Calculations on Heusler ZrCu2Al in Fm-3m with EAM (force field) yield an elastic constant C11 of 86.94 GPa, an elastic constant C12 of 97.86 GPa and an elastic constant C44 of 45.05 GPa.
With isotropic Eliashberg theory in r2SCAN, we obtain for KPb4S5 in I4/m a superconducting temperature by isotropic Eliashberg theory in r2SCAN of 5.8 K.
Calculations on NbO2I in P21/m with r2SCAN+rVV10 yield a density of 5.41 g/cm³, an energy above competing phases of -20 meV/atom and a cohesive energy of 5.71 eV/atom.
With DFT (r2SCAN), we obtain for TiMoRe in P-3m1, no. 164 an energy of formation of -0.31 eV per atom.
With r2SCAN+U, we obtain for RbCrF<sub>4</sub> in P4/mbm, no. 127 a largest altermagnetic splitting of 0.01 eV and a lead of the best altermagnetic order over the best other of -0.1 meV per magnetic atom.
Calculations on YbNiSiF in P4/nmm, no. 129 with DFT (r2SCAN) yield a net moment of 0.00 μB per atom.
Calculations on Ca<sub>2</sub>SiB<sub>7</sub> in Cmmm, no. 65 with DFT (r2SCAN) yield a density of 2.62 g/cm³, an energy above competing phases of 94 meV/atom, a cohesive energy of 5.62 eV/atom and a states at Fermi level of 0.12 per eV per atom.
With DFT (r2SCAN), we obtain for ScTa<sub>3</sub>N<sub>4</sub> in P6<sub>3</sub>/mmc, no. 194 an energy of formation of -1.59 eV per atom.
Calculations on Rh2Ru2Te3I2 in R3m with r2SCAN+rVV10 yield a density of 8.46 g/cm³, a cohesive energy of 4.11 eV/atom and a states at Fermi level of 0.53 per eV per atom.
With DFT (r2SCAN), we obtain for Rb4Fe10O17 in P1 an energy of formation of -1.70 eV per atom.
With PET-OMAD-S (machine-learned potential), we obtain for half-Heusler HfNiSn in F-43m (at 8 GPa) a mean lattice thermal conductivity at 300 K of 19.99 W/(m K) and a mean lattice thermal conductivity at 300 K with a single isotope of each element of 20.45 W/(m K). Measurements on HfNiSn (F-43m) at ambient pressure find a thermal conductivity of 6.7 W/(m K) (300 K).
Calculations on M-type LuTaO<sub>4</sub> with G0W0 from r2SCAN yield a least direct gap by G0W0 from r2SCAN of 6.49 eV and an excess of the least direct gap over the band gap by G0W0 from r2SCAN of 0.15 eV.